DFT results

With HSE06, we obtain for Co$_4$Al$_2$O$_9$ (cobalt aluminum oxide) in No. 165 (temperature: 300) a lattice thermal conductivity along the most conductive direction at room temperature from the Boltzmann transport equation with HSE06 of 55.63 W/mK, an average isotopically pure lattice thermal conductivity at room temperature (BTE, HSE06) of 53.79 W/mK, a four-phonon scattering fraction for heat-carrying phonons at room temperature (BTE, HSE06) of 1.2 %, a thermal-conductivity-weighted median phonon mean free path at room temperature from HSE06 BTE calculations of 148.4 nm, an a-axis lattice thermal conductivity at room temperature (BTE, HSE06) of 51.74 W/mK and a lattice thermal conductivity κ$_b$ at room temperature from HSE06 BTE calculations of 51.74 W/mK. With r2SCAN, we obtain for magnesium tetraphosphide in No. 14 (P = 10 GPa) a cell length a of 4.927 Å, a lattice constant b of 4.894 Å, a c-axis lattice parameter of 7.311 Å, a density ρ of 2.832 g cm⁻³, a ⟨d$_{NN}$⟩ of 2.212 Å and a shortest bond length from Mg to its first coordination sphere of 2.511 Å. Measurements on MgP4 (CdP4 type, P21/c) at ambient pressure find a density of 2.56 g/cm³ (powder, directly measured density). Measurements on MgP4 (P21/c) find a = 5.144, b = 5.085, c = 7.526 Å (on the paper's own axes). With HSE06, we obtain for CaV2O(PO4)2 in Pnma a calculated smallest direct gap of 2.43 eV. With r2SCAN, we obtain for ZnIn$_2$GeN$_4$ in No. 121 (600 K) a lattice contribution to the thermal conductivity parallel to a of 17 W/mK, a b-direction phonon thermal conductivity k$_{ph}$ of 17 W/mK and a κ$_{ph}$ ∥ c of 17 W/mK. Calculations on the Ba-Ir-In compound BaIrIn$_4$ in No. 51 with r2SCAN yield a per-axis rms displacement of Ba atoms from equilibrium at 298 K of 0.106 Å, a per-axis rms displacement of Ir atoms from equilibrium at 298 K of 0.083 Å and a per-axis rms displacement of In atoms from equilibrium at 298 K of 0.103 Å. With r2SCAN+U, we obtain for Mn$_7$(PO$_4$)$_6$ in No. 2 a valence-band effective DOS at room temperature of 3.7e+20 per cm³, a ΔE to next VB (same spin) of 0.00 eV and an energy spacing ΔE between the α- and β-spin valence-band tops of 0.23 eV. Calculations on a missing F atom (VF) in BaBiSe$_2$F in No. 129 (growth conditions giving the lowest defect formation energy) with r2SCAN+rVV10 with HSE06 band edges (remark: By its imaginary polar vibration the perfect crystal would distort at 0 K, and these numbers are for the undistorted form) yield a midgap formation energy of -0.22 eV. With r2SCAN, we obtain for calcium nitride chloride in No. 166 (600 K) a lattice contribution to the thermal conductivity parallel to a of 4.2 W/mK, a b-direction phonon thermal conductivity k$_{ph}$ of 4.2 W/mK and a κ$_{ph}$ ∥ c of 1.9 W/mK. With r2SCAN, we obtain for In2O3 in C2/m a density ρ of 6.99 g cm⁻³ and a cohesive energy (E$_{coh}$) of 4.43 eV atom⁻¹. Experiment gives In2O3 (Ia-3) a cohesive energy of 4.46 eV per atom (heats of formation). Experiment gives In2O3 (cubic, Ia-3) a density of 7.18 g/cm³ (298 K). Calculations on CuZn$_2$P$_2$O$_8$ in No. 2 ((100) biaxial strain, ε = -3.6%) with PBEsol yield a magnetization M of 0.08 μB/atom. Calculations on Zn$_2$In$_2$O$_5$ (zinc indium oxide) in No. 160 with PBEsol (remark: doubtful) yield a mean high-frequency relative permittivity of 5.239 and a n$_{avg}$ (long-wavelength limit, mean over directions) of 2.289. Experimentally, Zn2In2O5 (phase not stated) has a refractive index of 2.4 (film, approximate value). With r2SCAN+U, we obtain for YMoO3 in Pnma a weak ferromagnetic magnetization μ_0M of 19.7 mT. Calculations on a missing Bi atom (VBi) in Ba$_2$BiO$_4$ (barium bismuth oxide) in No. 1 (1a (0.67, 0.66, 0.35), allowed μ$_i$ giving the lowest defect ΔH$_f$) with r2SCAN with HSE06 band edges (remark: further charges may be stable) yield a midgap formation energy of 0.75 eV. With vdW-DF, we obtain for substitutional In on the Al site (InAl) (10-fold site) in Hf$_2$TiRh$_2$NiAl$_3$ in No. 38 (on 1 of 9 sublattice sites) a density of states within about 0.4 eV of the Fermi energy of 0.518 states/eV per atom. With HSE06, we obtain for substitutional Re on the Si site (ReSi) in a-Si–N–O (40 at.% Si, 40 at.% N and 20 at.% O) (remark: this method missed its lab check in oxides; a learned potential made the glass; only 3 of 6 sites gave a value; often inside a band) a σ of the vertical level E − E$_V$ over sites, q = +1 → +2 of 0.04 eV. Calculations on Sr$_3$LaTa$_3$O$_{12}$ (strontium lanthanum tantalum oxide) in No. 160 with r2SCAN yield an energy above the convex hull of 33 meV atom⁻¹, a cohesive energy (E$_{coh}$) of 6.90 eV atom⁻¹, a density ρ of 7.57 g cm⁻³ and a heat of formation with spin-orbit effects included of -3.356 eV atom⁻¹.